B1 BaO: theory against experiment

C44. Calculations give 31.25 GPa with SevenNet-0 (machine-learned potential), 37.2 GPa with PBE0, 35.2 GPa with MS2, 35.59 GPa with DFT-PBE, 33.4 GPa with vdW-DF-cx, 34.3 GPa with rev-vdW-DF2, 34.52 GPa with DFT-r2SCAN, 36 GPa with vdW-DF2, 36.1 GPa with RPBE, 34.36 GPa with DFT (LDA), 35.9 GPa with LAK, 35.1 GPa with SCAN, 34.2 GPa with DFT-PBEsol and 34.7 GPa with rVV10. In the lab it is 34.4 GPa (rocksalt), 34 GPa (NaCl structure) and 35.5 GPa (single crystal, 293 K, ultrasonic).

Formation energy. Calculations give -2.752 eV/atom with optB86b-vdW, -2.556 eV/atom with DFT-HSE06, -2.785 eV/atom with rev-vdW-DF2, -2.84 eV/atom with optB88-vdW, -2.806 eV/atom with RPA@r2SCAN, -2.753 eV/atom with r2SCAN0, -2.649 eV/atom with AM05, -2.63 eV/atom with BEEF-vdW, -2.518 eV/atom with DFT-PBE, -2.566 eV/atom with revTPSS, -2.757 eV/atom with r2SCANh, -2.76 eV/atom with DFT-r2SCAN, -2.748 eV/atom with LAK and -2.833 eV/atom with DFT (LDA). In the lab it is -553.5 kJ/mol, or -2.868 eV/atom (formation enthalpy, NaCl type, 298 K) and -548 kJ/mol, or -2.84 eV/atom (formation enthalpy, 298.15 K).

TO phonon. Calculations give 119 cm⁻¹ with HSE06+D3, 119 cm⁻¹ with r2SCAN0, 108 cm⁻¹ with optB88-vdW, 103 cm⁻¹ with optB86b-vdW, 77.3 cm⁻¹ with DFT-PBEsol, 102 cm⁻¹ with SCAN, 100 cm⁻¹ with PBE0, 99.4 cm⁻¹ with B3LYP, 95.8 cm⁻¹ with DFT-HSE06, 103 cm⁻¹ with DFT-r2SCAN, 85.9 cm⁻¹ with DFT (LDA), 107 cm⁻¹ with LAK, 71.2 cm⁻¹ with DFT-PBE and 87.5 cm⁻¹ with revPBE+D3. Experiment gives 146 cm⁻¹.

Electronic dielectric constant. Calculations give 3.68 with r2SCAN with independent particles and HSE06's gap, on the r2SCAN structure, 3.71 with HSE06+D3, 3.65 with PBE0, 4.201 with AM05, 3.88 with DFT-r2SCAN, 4.283 with DFT (LDA), 4.11 with RPBE, 3.67 with DFT-HSE06, 3.88 with r2SCAN, on the r2SCAN+D4 structure, 4.15 with revPBE+D3, 4.28 with DFT-PBEsol, 3.55 with r2SCAN with independent particles and G0W0's gap, 3.68 with r2SCAN with independent particles and HSE06's gap and 4.176 with DFT-PBE. Experiment gives 3.83 and 3.9 (square of refractive index).

Grüneisen parameter at 300 K. Calculations give 1.882 with DFT-PBEsol, 2.071 with PET-OMAD-S (machine-learned potential), 1.86 with r2SCAN, quasi-harmonic to first order, 1.802 with DFT-r2SCAN, 1.691 with DFT (LDA), 2.09 with first-order quasi-harmonic phonons in HSE06 (with r2SCAN's k-mesh correction) and 2.126 with DFT-PBE. Experiment gives 1.598 (rock salt, 296 K), 1.631 (rock salt, 298 K) and 1.56.

Poisson's ratio. Calculations give 0.276 with MACE-MPA-0+D3(BJ) (machine-learned potential), 0.289 with DFT-r2SCAN, 0.287 with PBE0, 0.294 with HSEsol, 0.286 with DFT-HSE06, 0.288 with N12, 0.284 with LAK, 0.252 with PBE+D3(BJ), 0.29 with r2SCAN+rVV10, 0.279 with rSCAN, 0.292 with DFT-PBEsol, 0.282 with DFT-PBE, 0.288 with SCAN and 0.272 with BEEF-vdW. Measurements give 0.287 (rock salt, 296 K, adiabatic, Hill average of single-crystal constants, ultrasonic pulse).

Entropy at 300 K. Calculations give 70.24 J/(K mol BaO) with DFT (LDA), 71.86 J/(K mol BaO) with DFT-r2SCAN, 74.94 J/(K mol BaO) with DFT-PBE, 74.96 J/(K mol BaO) with PET-OMAD-S (machine-learned potential) and 73.3 J/(K mol BaO) with DFT-PBEsol. Experiment gives 70.42 J/(mol K) (standard entropy, 298 K), 72.07 J/(mol K) (standard entropy, 298 K) and 70.2 J/(mol K) (standard entropy, 298 K).

Lattice constant a. Calculations give 5.65 Å with BLYP, 5.434 Å with DFT (LDA), 5.474 Å with HSEsol, 5.572 Å with DFT-PBE, 5.521 Å with optB86b-vdW, 5.544 Å with DFT-r2SCAN, 5.604 Å with LAK, 5.527 Å with rev-vdW-DF2, 5.489 Å with DFT-PBEsol, 5.535 Å with r2SCANh, 5.531 Å with DFT-HSE06, 5.603 Å with BEEF-vdW, 5.537 Å with SCAN and 5.531 Å with PBE0. Experiment gives 5.536 Å (rock salt, powder, 300 K) and 5.534 Å (cubic).

Band gap. Calculations give 3.31 eV with DFT-HSE06, 4.30 eV with GW (G0W0@HSE06), 5.37 eV with QSGW, on the r2SCAN structure, 3.84 eV with GW (G0W0@r2SCAN), 1.84 eV with DFT-PBEsol, 4.03 eV with PBE0, 1.73 eV with DFT (LDA), 2.38 eV with DFT-r2SCAN, 2.10 eV with DFT-PBE, 3.38 eV with GW (G0W0@LDA), 4.49 eV with DD-RSH-CAM with spin-orbit coupling, 3.43 eV with mBJ, 3.20 eV with GW (G0W0@PBEsol) and 3.23 eV with GW (G0W0@PBE). Measurements give 4.0 eV (rocksalt), 3.98 eV (NaCl structure, 2 K, direct, at X) and 3.95 eV.

Debye temperature. Calculations give 300.1 K with PET-OMat-S (machine-learned potential), 299.5 K with DFT-PBEsol, 305.6 K with PET-OMat-S+D3(BJ) (machine-learned potential), 276.3 K with SevenNet-0 (machine-learned potential), 300 K with DFT-HSE06, 287.4 K with MACE-MPA-0 (machine-learned potential), 297.3 K with N12, 292 K with DFT-PBE, 300.1 K with rSCAN, 312.6 K with PET-MAD-S 1.6 (machine-learned potential), 309.6 K with WC, 310.4 K with DFT (LDA), 299.3 K with DFT-r2SCAN and 308.4 K with PBE+SOC. In the lab it is 291 K (NaCl structure, from elastic constants, from measured elastic constants) and 290.9 K (rock salt, 298 K, from elastic constants, Hill average of single-crystal elastic constants, ultrasonic pulse).